First-principles data

| Compound | Symmetry | System | Functional | V/N [Å³/atom] | experiment |
|---|---|---|---|---|---|
| MgZr3Pt2CuAl2 | Amm2 | - | DFT-r2SCAN | 17.8 | - |
| Ta3Nb3As3Sb2P | C2 | (001)-plane biaxial strain: -0.75% | DFT-HSE06 | 17.9 | - |
| SrSe2 | Pnnm | - | DFT (LDA) | 30.9 | - |
| Al4PtNi | Cmmm | - | DFT-PBEsol | 14.1 | - |
| In2Al2N3Sb | C2 | - | PET-OMAD-S (machine-learned potential) | 16.2 | - |
| Pd3TeSe | R3 | - | TM | 19.5 | - |
| MnRhSb | F-43m | - | DFT-r2SCAN | 18.9 | volume 19.34 Å³/atom (diffraction) |
| CsCd2F6 | P-31m | - | DFT-r2SCAN | 21.2 | - |
| Ca2CoSbO6 | P21/m | - | r2SCAN+U | 11.6 | - |
| Sc3WN5 | P1 | - | DFT-r2SCAN | 12.3 | - |
| Ca2Pd7Al12 | P-6 | - | DFT-r2SCAN | 16.8 | - |
| RbYS2 | P-3m1 | - | DFT (LDA) | 25.7 | RbYS2 (R-3m): volume 26.95 Å³/atom (302 K, diffraction) |
| Ti8Sb | I4/mmm | - | DFT-r2SCAN | 17.6 | - |
| C12H16N6O20Zn | P-1 | - | r2SCAN+rVV10 | 9.3 | - |
| AgBiSb2Te4 | Pmmm | - | DFT-PBEsol | 29.2 | - |
| KBiSe2 | P4/mbm | - | SevenNet-0 (machine-learned potential) | 31.9 | KBiSe2 (R-3m): volume 30.22 Å³/atom (298 K, diffraction) |